Simulation summary

Within PBEsol, Reuss's bound, as under hydrostatic pressure, layered lithium cobalt oxide is found to have a bulk modulus B of 152 GPa. As measured, it has a bulk modulus of 149 GPa (powder, high-pressure X-ray diffraction).

Within r²SCAN+U, bixbyite-type titanium(III) oxide is found to have a bulk modulus B of 198 GPa. Measurements on Ti2O3 (R-3c) find a bulk modulus of 207.6 GPa (adiabatic).

Within r2SCAN, HgZn<sub>3</sub>Te<sub>4</sub> (P-43m, #215) is found to have a bulk modulus B of 47 GPa.

La<sub>2</sub>AgZn<sub>4</sub>Al<sub>3</sub> (P-4m2, #115) was studied in r2SCAN, where its bulk modulus B equals 77 GPa.

Rh<sub>2</sub>In<sub>3</sub> (P-3m1, #164) was studied in r2SCAN, where its bulk modulus B equals 129 GPa.

Within PBEsol, Au<sub>2</sub>In<sub>2</sub>B (Immm, #71) is found to have a bulk modulus B of 65 GPa.

Cs<sub>3</sub>RbH<sub>4</sub>Se<sub>4</sub> (P1, #1) was studied in r2SCAN, where its bulk modulus B equals 10 GPa.

Sr3Pd4Ge2 (C2/m) was studied in r2SCAN, where its bulk modulus B equals 56 GPa.

LaSc<sub>2</sub>Cu<sub>6</sub> (P6/mmm, #191) was studied in r2SCAN, where its bulk modulus B equals 85 GPa.

Ag<sub>2</sub>ZnSnTe<sub>2</sub>S<sub>2</sub> (Fmm2, #42) was studied in r²SCAN+rVV10, where its bulk modulus B equals 54 GPa.

YRuGe (I4/mmm, #139) was studied in r2SCAN, where its bulk modulus B equals 94 GPa.

Within r²SCAN+U, Li<sub>2</sub>CoW<sub>2</sub>O<sub>8</sub> (P-1, #2) is found to have a bulk modulus B of 121 GPa.

Within r2SCAN, Ag2In8Ga (C2/m) is found to have a bulk modulus B of 46 GPa.

La<sub>7</sub>Pt<sub>3</sub> (P6<sub>3</sub>mc, #186) was studied in r2SCAN, where its bulk modulus B equals 48 GPa.

Within r2SCAN, magnesium titanate (Cmcm, #63) is found to have a bulk modulus B of 185 GPa. Experimentally, MgTiO3 (R-3) has a bulk modulus of 161 GPa (single crystal, high-pressure single-crystal X-ray diffraction).

V<sub>8</sub>Mn<sub>2</sub>Fe (C2/m, #12) was studied in r2SCAN, where its bulk modulus B equals 89 GPa.

Within r2SCAN, MnC6H2O4N2·2H2O (P-1) is found to have a bulk modulus B of 22 GPa.

Within r2SCAN, IrAgIn<sub>4</sub> (I4/mcm, #140) is found to have a bulk modulus B of 87 GPa.

Within r2SCAN, Pd<sub>5</sub>Au<sub>4</sub>Al<sub>4</sub> (I4/m, #87) is found to have a bulk modulus B of 159 GPa.

Within r2SCAN, Ga4Si3P4N12 (P-43n) is found to have a bulk modulus B of 178 GPa.

Lu3FeSb (Pm-3m) was studied in PET-OMat-S (machine-learned potential), where its bulk modulus B equals 55 GPa.

Within r2SCAN, titanium dioxide (P3<sub>1</sub>21, #152) is found to have a bulk modulus B of 7 GPa. Experimentally, TiO2 (tetragonal) has a bulk modulus of 210.2 GPa (single crystal, 293 K, Reuss value from single-crystal elastic constants).

TiNb<sub>2</sub>Mo (Fm-3m, #225) was studied in PBEsol, where its bulk modulus B equals 186 GPa.

Within r2SCAN, NiPt<sub>5</sub> (P4/mmm, #123) is found to have a bulk modulus B of 255 GPa.